DFT results

compound  space group  system  expt.  functional  remark  result
Dy₂Ti₂O₇ (dysprosium titanium oxide)  No. 227  -  bulk modulus = 197 GPa (single crystal, resonant ultrasound spectroscopy)  r2SCAN meta-GGA  4f levels left out  gap slope with pressure 12.8 meV/GPa; theoretical gap slope with log volume -2.67 eV; theoretical least direct gap slope with log volume -2.10 eV; hydrostatic bulk modulus 209 GPa
intermetallic Mn₂Fe₅Zn  No. 139  -  -  DFT (PBEsol)  doubtful  bulk modulus 191 GPa
intermetallic Ca₄CuZn₃  No. 25  -  -  r2SCAN meta-GGA  -  permittivity at 633 nm (ε1) -11; permittivity at 633 nm (ε2) 7.3
Ti3Si  P42/n  -  -  r2SCAN meta-GGA  -  bulk modulus 133 GPa
CrV₂MoO₆ (chromium vanadium molybdenum oxide)  No. 146  at 600 K  -  r2SCAN+U  -  frequency below which heat is carried in 100 nm grains (50%) 112 cm-1; frequency below which heat is carried in 100 nm grains (90%) 252 cm-1
PtSi2  Fm-3m  -  -  SCAN  -  volume 15.7 Å³ per atom
Zr5CuIn3  P-62m  -  -  r2SCAN meta-GGA  has imaginary modes; without LO-TO splitting  highest zone-center phonon frequency 203 cm⁻¹
K₂NaLiS₂ (potassium sodium lithium sulfide)  No. 72  -  -  r2SCAN meta-GGA  -  energy above hull 16 meV/atom; cohesive energy 3.06 eV/atom; density 2.01 g/cm³
Pb₃Sn₃C₄Ge₂  No. 8  -  -  HSE06 hybrid DFT  -  density of states within about 0.4 eV of the Fermi level 0.073 states/eV per atom; energy of mixing from Pb3C2Ge and Sn3C2Ge in the Imm2 structure 5.254 meV/atom
intermetallic Mo₃Rh₄  No. 71  -  -  r2SCAN meta-GGA  -  theoretical band gap 0.00 eV
FeMn₂SbO₆  No. 14  -  -  r2SCAN+U  -  formation energy -1.83 eV per atom
Na₉Ho₈F₃₃ (sodium holmium fluoride)  No. 1  -  -  r2SCAN meta-GGA  -  shear modulus 21 GPa; Young's modulus 56 GPa
intermetallic Zr₃TiAl₈  No. 160  -  -  r2SCAN meta-GGA  -  field gradient Vzz (Ti) -0.22 ×10²¹ V/m²; field gradient's asymmetry (Ti) 0.00; quadrupole coupling size (Ti) 1.33 MHz; highest NQR line (Ti) 0.285 MHz
CoGe4O10  P42/mnm  -  -  r2SCAN+U  -  formation energy -1.70 eV per atom
Hg₂Rb₃Cl₂F₅  No. 139  -  -  r2SCAN shifted to the HSE06 gap  -  onset of direct absorption at 1 per μm 4.36 eV; theoretical onset above band gap 1.36 eV; onset of direct absorption at 10 per μm 4.77 eV; direct absorption at 589 nm 0.00 per μm; efficiency of an ideal solar cell 0.5 μm thick by direct absorption 0.0 %
AlOCl  No. 59  -  -  r2SCAN+rVV10  -  nearest neighbours (Al–O) 1.86 Å; nearest neighbours (Al–Cl) 2.29 Å
PtSnS₂Te₂  No. 156  -  -  DFT-LDA  -  density of states within about 0.2 eV of the Fermi level 0.287 states/eV per atom
La9Ru2Sn3  P-3m1  -  -  r2SCAN meta-GGA  -  volume 32.2 Å³ per atom
WMnB (tungsten manganese boride)  No. 62  -  -  r2SCAN meta-GGA  -  volume 10.6 Å³ per atom
zincblende AlP  -  +1.5% biaxial strain in the (111) plane  unstrained AlP (F-43m): electronic permittivity = 7.54, thermal conductivity = 0.9 W/(cm K), or 90 W/(m K) (300 K); unstrained AlP (sphalerite, F-43m): thermal conductivity = 92 W/(m K) (300 K)  r2SCAN meta-GGA  -  lowest optical phonon at the zone centre (negative if imaginary) 424.7 cm⁻¹; mean electronic relative permittivity 7.361; mean lattice thermal conductivity at 300 K 99.55 W/(m K); lattice thermal conductivity across the c axis at 300 K 97.91 W/(m K); lattice thermal conductivity along the c axis at 300 K 102.8 W/(m K); mean lattice thermal conductivity at 300 K with a single isotope of each element 99.55 W/(m K)
FeRuBr₆ (iron ruthenium bromide)  No. 8  -  -  HSE06 hybrid DFT  -  theoretical band gap 1.61 eV
CrTeSe₄  No. 12  at 300 K  -  r2SCAN+rVV10  -  frequency below which heat is carried in 100 nm grains (50%) 61 cm-1; frequency below which heat is carried in 100 nm grains (90%) 119 cm-1
double perovskite RuYSr₂O₆  -  at 300 K  -  r2SCAN meta-GGA  -  cubic forces at classical thermal displacements percent of harmonic 15; four phonon percent of heat carrying phonons scattering 10; tunnelling percent of conductivity 13
Rb₃LiU₂Te₆ (rubidium lithium uranium telluride)  No. 12  -  -  r2SCAN+rVV10  -  magnetisation 0.10 T; spin polarisation at Fermi level 100 %